First-principles data

At the LAK level, Ti2CS [P6_3/mmc] shows a volume per atom of 12.8 Å³ per atom. In the lab, it shows a volume of 12.49 Å³/atom (diffraction).